Calculated properties

Q: What does the study of a defect (r²SCAN+rVV10, along one configuration coordinate) give for a C-for-N substitution in h-BN (#194)?
A: The full width at half maximum of the defect emission at room temperature is 0.56 eV and the defect electron-phonon coupling strength (Huang-Rhys S) is 2.1.

Task: estimate the HSE06 result for MnGeP2 (I-42d).
Answer: Mn spin moment 4.21 μB

Q: What does HSE06 give for Cr<sub>4</sub>SbSe<sub>8</sub> (#166)?
A: The computed bandgap is 0.00 eV.

Task: estimate the PET-MAD-S 1.6 (machine-learned potential) result for MgPtZn (#38).
Answer: softest optical mode frequency at q = 0 (negative if unstable) 63.87 1/cm

Task: estimate the r2SCAN result for Rb<sub>2</sub>PbF<sub>4</sub> (#55).
Answer: nearest-neighbour bond length d(Pb–F) 2.41 Å and nearest-neighbour bond length d(Rb–F) 2.79 Å

Q: What does r²SCAN with HSE06 band edges give for interstitial H in Sr6Sc2Al4O15 (C2)?
A: The charge-state transition level (+/-) referenced to the VBM is 3.54 eV and the charge-state transition level (+/-) under the CBM is 2.23 eV.

Task: estimate the r2SCAN result for HfMnRuPt (#216).
Answer: imaginary part of the interband dielectric function at 3 eV 16 and imaginary part of the interband dielectric function at 5 eV 11

Q: What does PBEsol give for CaAl<sub>2</sub>P<sub>2</sub> (#194)?
A: The E<sub>form</sub> is -0.75 eV/atom.

Task: estimate the PBEsol result for Os<sub>2</sub>Si<sub>3</sub> (#60).
Answer: average volume per atom 13.9 Å³ per atom
As measured, it has a volume of 13.74 Å³/atom (diffraction).

Task: estimate the r²SCAN + spin-orbit coupling result for holes in Ba<sub>2</sub>Ca<sub>2</sub>P<sub>2</sub>Se (#139) (remark: The undoped crystal's own electrons and holes change the coefficient by 10 μV/K or more up to 10¹⁸ per cm³ at 600 K and up to 10¹⁹ at 900 K, and the second set's often at heavier doping and lower temperature too. Those values, of which some even have their sign reversed, hang on the gap, and on giving electrons and holes the same relaxation time. r2SCAN usually makes a gap too narrow. HSE06 gives these bands a gap of 1.00 eV).
Answer: Seebeck coefficient at 900 K and a carrier concentration of 1e+18 cm⁻³ -50 μV K⁻¹, Seebeck coefficient at 900 K and a carrier concentration of 1e+19 cm⁻³ 397 μV K⁻¹, Seebeck coefficient at 900 K and a carrier concentration of 1e+20 cm⁻³ 280 μV K⁻¹ and Seebeck coefficient at 900 K and a carrier concentration of 1e+21 cm⁻³ 114 μV K⁻¹

Q: What does r2SCAN give for La<sub>3</sub>Rh<sub>7</sub>Sb<sub>4</sub> (#12)?
A: The occupation n_5s per Sb atom is 1.5, the occupied Sb 5s band centre relative to E<sub>F</sub> is -10.27 eV, the occupation n_5p per Sb atom is 3.3 and the occupied Sb 5p band centre relative to E<sub>F</sub> is -3.89 eV.

Task: estimate the r²SCAN+rVV10 result for TiTeSe<sub>4</sub> (#74).
Answer: bulk modulus B<sub>0</sub> 38 GPa

Q: What does HSE06 give for an As-for-Al substitution in amorphous O<sub>60</sub>Al<sub>40</sub> (average over sites) (remark: this method missed its lab check; a learned potential made the glass; often inside a band)?
A: The unrelaxed charge transition level from E<sub>VBM</sub>, 0 → +1 in the 0 geometry is 0.11 eV and the energy separation from the vertical 0 → +1 level up to the conduction band edge is 5.35 eV.

Task: estimate the r2SCAN result for Ba<sub>3</sub>Ca<sub>2</sub>Ge<sub>2</sub>N<sub>6</sub> (#15).
Answer: occupation n_5p per Ba atom 5.9, centroid of the occupied Ba 5p PDOS (E<sub>VBM</sub> = 0) -12.19 eV, occupation n_4s per Ge atom 1.0, centroid of the occupied Ge 4s PDOS (E<sub>VBM</sub> = 0) -10.05 eV, occupation n_4p per Ge atom 1.3 and centroid of the occupied Ge 4p PDOS (E<sub>VBM</sub> = 0) -3.31 eV

Q: What does r2SCAN give for LaMgSi (#139)?
A: The principal component of the electric field gradient at the lanthanum site is 4.34 ×10²¹ V/m², the η<sub>Q</sub>(La) is 0.00, the unsigned quadrupole coupling constant (QCC) of La is 21.6 MHz, the La NQR frequency ν<sub>NQR</sub> (highest line) is 4.64 MHz, the principal component of the electric field gradient at the magnesium site is -0.25 ×10²¹ V/m² and the η<sub>Q</sub>(Mg) is 0.86.

Q: What does optPBE-vdW give for TaV<sub>2</sub>Nb<sub>2</sub>Si<sub>10</sub> (#139)?
A: The D(E) averaged from about 0.4 eV below to about 0.4 eV above E<sub>F</sub> is 0.387 states/eV per atom.

Q: What does r2SCAN give for Hf<sub>2</sub>Ge (#140) (at T = 300 K)?
A: The third-order force as a percentage of the second-order force for classical thermal displacements is 11, the percentage of the inverse lifetime of heat-carrying phonons due to four-phonon collisions is 5 and the wave-like tunneling share of κ<sub>L</sub> in percent is 0.00.

Task: estimate the r2SCAN result for CaAgAu (#62).
Answer: worst-axis ρ<sub>0λ</sub> 19.6 ×10⁻¹⁶ Ω m²

Task: estimate the r²SCAN+U result for NiSeO2 (Pm).
Answer: largest local spin moment inside an integration sphere 1.65 μB

Q: What does r2SCAN give for MgCu2-type TmAl<sub>2</sub>?
A: The imaginary part of the interband dielectric function at 0.5 eV is 58, the imaginary part of the interband dielectric function at 0.75 eV is 34, the imaginary part of the interband dielectric function at 1 eV is 23, the imaginary part of the interband dielectric function at 1.25 eV is 24, the imaginary part of the interband dielectric function at 1.5 eV is 34 and the imaginary part of the interband dielectric function at 2 eV is 39.

Task: estimate the r2SCAN result for ScNiBC (#129).
Answer: α<sub>V</sub>/3 at room temperature (r2SCAN, full QHA) 7.6 ppm/°C and proportion of the positive part of the thermal expansion coefficient α at room temperature cancelled by phonons with Grüneisen parameter γ < 0, from the r2SCAN functional 0.00 %

Task: estimate the r²SCAN+rVV10 result for a cubic Ca<sub>3</sub>BiN(100)/monoclinic HZO(001) [ferroelectric hafnia (100)] junction.
Answer: work per unit area to separate the interface into two free surfaces 1.83 J/m2, shortest nearest-neighbor distance across the interface 1.95 Å and interface dipole Δ -1.14 eV

Task: estimate the PBEsol result for WCo<sub>2</sub>Zn (#123) (-2.4% (001) biaxial strain, out-of-plane dimension fixed).
Answer: computed bandgap 0.00 eV

Task: estimate the r²SCAN with HSE06 band edges result for As on In's site in ZnInGaO4 (R3m).
Answer: no. of unpaired electrons for defect charge +2 0.00, no. of unpaired electrons for defect charge +1 1 and no. of unpaired electrons for defect charge 0 0.00

Task: estimate the PBEsol result for HfZrTi<sub>2</sub>Ni<sub>2</sub>Ru<sub>2</sub> (#115).
Answer: average volume per atom 15.0 Å³ per atom

Task: estimate the r2SCAN result for Y<sub>2</sub>CuSn<sub>6</sub> (#65).
Answer: elastic constant C<sub>11</sub> 118 GPa, elastic constant C<sub>12</sub> 37.4 GPa, elastic constant C<sub>13</sub> 57.8 GPa, elastic constant C<sub>22</sub> 106 GPa, elastic constant C<sub>23</sub> 39.2 GPa and elastic constant C<sub>33</sub> 105 GPa

Task: estimate the r²SCAN shifted to the HSE06 gap result for Cu<sub>10</sub>Zn<sub>2</sub>Sb<sub>4</sub>S<sub>13</sub> (#121).
Answer: computed absorption onset relative to the band gap 0.17 eV, direct absorption onset at α = 10 μm⁻¹ 2.01 eV, direct absorption coefficient at 589 nm 12 per μm and η<sub>max</sub> of an ideal 0.5 μm thick solar cell (direct transitions only) 25.1 %

Q: What does r²SCAN+rVV10 give for CuAu-ordered InGaP2 (P-4m2)?
A: The ρ is 4.51 g/cm3, the formation energy with respect to competing phases is 28 meV per atom and the atomisation energy per atom is 3.60 eV/atom.

Task: estimate the r2SCAN result for MnCoP<sub>2</sub> (#31).
Answer: Fermi-level DOS projected onto Mn 3d orbitals (per eV per Mn atom) 1.29, Fermi-level DOS projected onto Co 3d orbitals (per eV per Co atom) 0.72 and Fermi-level DOS projected onto P 3p orbitals (per eV per P atom) 0.12

Q: What does PBEsol give for Si2CGe (P63mc)?
A: The phonon contribution to the basal-plane electrical resistivity at room temperature is 38.50 uOhm cm, the ρ<sub>ph</sub>(300 K) along c is 82.51 uOhm cm, the electron-phonon coupling strength λ is 0.492 and the electron mean free path (EMFP) at room temperature is 5.472 nm.

Q: What does r2SCAN give for Ba<sub>2</sub>Pd<sub>3</sub>InSn<sub>4</sub> (#115)?
A: The worst-axis ρ<sub>0λ</sub> is 35.5 ×10⁻¹⁶ Ω m².

Task: estimate the r2SCAN result for Zn<sub>3</sub>Be<sub>4</sub>O<sub>7</sub> (#4).
Answer: net magnetization 0.00 Bohr magnetons per atom